DFT results

ScPd4CuGa2 (P4/mmm, tetragonal) by r2SCAN meta-GGA => rigidity modulus 31.4 GPa, elastic modulus (E) 88.2 GPa, Poisson's ratio 0.41, crystal density 9.45 g/cm3, bulk modulus B 155 GPa, A_U 6.6
Cu3TaTe3S (R3m) by r²SCAN+rVV10 => rigidity modulus 26.3 GPa, elastic modulus (E) 64.9 GPa, Poisson's ratio 0.23, crystal density 6.70 g/cm3, bulk modulus B 39.9 GPa, A_U 0.10
Ir3InGa2 (P4/mmm, tetragonal) by r2SCAN meta-GGA => rigidity modulus 80.9 GPa, elastic modulus (E) 217 GPa, Poisson's ratio 0.34, crystal density 15.5 g/cm3, bulk modulus B 224 GPa, A_U 0.25
Tl5Nb2S4Cl9 (Immm, orthorhombic) by r²SCAN+rVV10 => rigidity modulus 10.5 GPa, elastic modulus (E) 27.7 GPa, Poisson's ratio 0.32, crystal density 5.37 g/cm3, bulk modulus B 25.6 GPa, A_U 1.5
HfV3O8 (Pc, monoclinic) by r²SCAN+U => rigidity modulus 91 GPa, elastic modulus (E) 238 GPa
Ba2CaO2Br2 (I4/mmm, tetragonal) by r2SCAN meta-GGA => rigidity modulus 28 GPa, elastic modulus (E) 71 GPa
ZnAlCrO4 (Imma) by r²SCAN+U => rigidity modulus 96 GPa, elastic modulus (E) 249 GPa
lead zirconate (R-3, rhombohedral) by r²SCAN+rVV10 => rigidity modulus 28.2 GPa, elastic modulus (E) 71.5 GPa, Poisson's ratio 0.27, crystal density 7.00 g/cm3, bulk modulus B 26.2 GPa, A_U 5.0; vs lab value: PbZrO3 (Pbam): density 8.3 g/cm³; PbZrO3 (orthorhombic (I), Pbam): bulk modulus 154 GPa (K0' fixed at 4, Birch-Murnaghan fit, X-ray diffraction)
Hf4FeCu (P4/mmm) by r2SCAN meta-GGA => rigidity modulus 54.3 GPa, elastic modulus (E) 142 GPa, Poisson's ratio 0.31, crystal density 12.7 g/cm3, bulk modulus B 124 GPa, A_U 0.12
barium platinate (P6_3cm, hexagonal) by r2SCAN meta-GGA => rigidity modulus 38.7 GPa, elastic modulus (E) 99.6 GPa, Poisson's ratio 0.29, crystal density 8.15 g/cm3, bulk modulus B 74.8 GPa, A_U 1.1
half-Heusler CePtBi by r²SCAN+rVV10 => rigidity modulus 38.4 GPa, elastic modulus (E) 101 GPa, Poisson's ratio 0.32, crystal density 11.3 g/cm3, bulk modulus B 91.1 GPa, A_U 0.16
Sc7Zr (Pmm2, orthorhombic) by r2SCAN meta-GGA => rigidity modulus 38.1 GPa, elastic modulus (E) 94.6 GPa, Poisson's ratio 0.24, crystal density 3.41 g/cm3, bulk modulus B 60.8 GPa, A_U 0.03
TlBiPo2 (R-3m) by r²SCAN+rVV10 => rigidity modulus 19.1 GPa, elastic modulus (E) 48.1 GPa, Poisson's ratio 0.26, crystal density 9.43 g/cm3, bulk modulus B 33.2 GPa, A_U 3.2
Ac2Te3S2 (Cmmm, orthorhombic) by r2SCAN meta-GGA => rigidity modulus 23 GPa, elastic modulus (E) 57 GPa
ordered Hf0.5Ti1.5N (Amm2, orthorhombic) by r2SCAN meta-GGA => rigidity modulus 112 GPa, elastic modulus (E) 285 GPa
silicon diselenide (P2_1/c, monoclinic) by r²SCAN+D4 => rigidity modulus 9 GPa, elastic modulus (E) 22 GPa
HfCu6Al (Pmm2) by r2SCAN meta-GGA => rigidity modulus 30.1 GPa, elastic modulus (E) 84.7 GPa, Poisson's ratio 0.41, crystal density 9.37 g/cm3, bulk modulus B 151 GPa, A_U 6.0
Ba3Zr2S7 (I4/mmm, tetragonal) by r²SCAN+rVV10 => rigidity modulus 34.6 GPa, elastic modulus (E) 88.5 GPa, Poisson's ratio 0.28, crystal density 4.26 g/cm3, bulk modulus B 67.2 GPa, A_U 0.57; vs lab value: Ba3Zr2S7 (P42/mnm): Young's modulus 69 GPa (nanoindentation of a single crystal)
Ti3VSe6 (R-3) by r2SCAN meta-GGA => rigidity modulus 45.0 GPa, elastic modulus (E) 107 GPa, Poisson's ratio 0.19, crystal density 5.39 g/cm3, bulk modulus B 56.5 GPa, A_U 0.17
MnIn2Se3S (P1, triclinic) by r²SCAN+rVV10 => rigidity modulus 16.4 GPa, elastic modulus (E) 42.6 GPa, Poisson's ratio 0.29, crystal density 4.89 g/cm3, bulk modulus B 34.1 GPa, A_U 1.4
Ca2LaYS4 (P2/m) by r2SCAN meta-GGA => rigidity modulus 46.6 GPa, elastic modulus (E) 116 GPa, Poisson's ratio 0.24, crystal density 3.92 g/cm3, bulk modulus B 74.5 GPa, A_U 0.89
WNi2 (Immm, orthorhombic) by r2SCAN meta-GGA => rigidity modulus 113 GPa, elastic modulus (E) 297 GPa
Sr2ZnGa3 (Cm, monoclinic) by r2SCAN meta-GGA => rigidity modulus 34.7 GPa, elastic modulus (E) 83.3 GPa, Poisson's ratio 0.20, crystal density 5.32 g/cm3, bulk modulus B 46.1 GPa, A_U 0.48
C4H8Cl2NpO3 (C2/c) by r²SCAN+rVV10 => rigidity modulus 8.4 GPa, elastic modulus (E) 21.5 GPa, Poisson's ratio 0.28, crystal density 3.22 g/cm3, bulk modulus B 14.9 GPa, A_U 1.6